DFT results

DFT-r2SCAN run on orthorhombic LiGd₂AsS₂ in No. 71 finished: volume = 23.5 Å^3/atom
rev-vdW-DF2 run on tetragonal hafnium niobium carbide (HfNbC₂) in No. 123, 1/1 superlattice finished: volume = 11.8 Å^3/atom
r²SCAN+rVV10 run on monoclinic (H₃O)H₂OF in No. 11 finished: volume = 7.5 Å^3/atom
DFT-r2SCAN run on tetragonal Li₃TaO₄ (lithium orthotantalate) in No. 123 finished: volume = 11.0 Å^3/atom [measured: Li3TaO4 (C2/c): volume = 9.43 Å³/atom (293 K, diffraction)]